monoclinic zinc orthoborate was studied in HSE06, where its calculated VBM–CBM gap equals 4.79 eV.

Within HSE06, CsMn2F6 in Imma is found to have a calculated VBM–CBM gap of 1.12 eV.

Ba5Ru2O9I2 in R3m was studied in r²SCAN+rVV10, where its calculated VBM–CBM gap equals 1.49 eV.

Within GW (G₀W₀@r²SCAN), Ca3V2O8 in C2/m is found to have a calculated VBM–CBM gap of 6.03 eV. When Ca3V2O8 (R3c) is measured, the optical gap is 3.55 eV (powder, UV-vis diffuse reflectance onset).

silver cadmium iodide in I-42m, #121 (-2.4% (100) biaxial strain) was studied in PBEsol, where its calculated VBM–CBM gap equals 1.61 eV.

Within r2SCAN, SnInNb2 in P2/m, #10 is found to have a calculated VBM–CBM gap of 0.00 eV.

Within DD-RSH-CAM with spin-orbit coupling, Cu2HfSe3 in C2/m is found to have a calculated VBM–CBM gap of 1.33 eV.

Fr2KAuF6 in Fm-3m was studied in HSE06, where its calculated VBM–CBM gap equals 3.08 eV.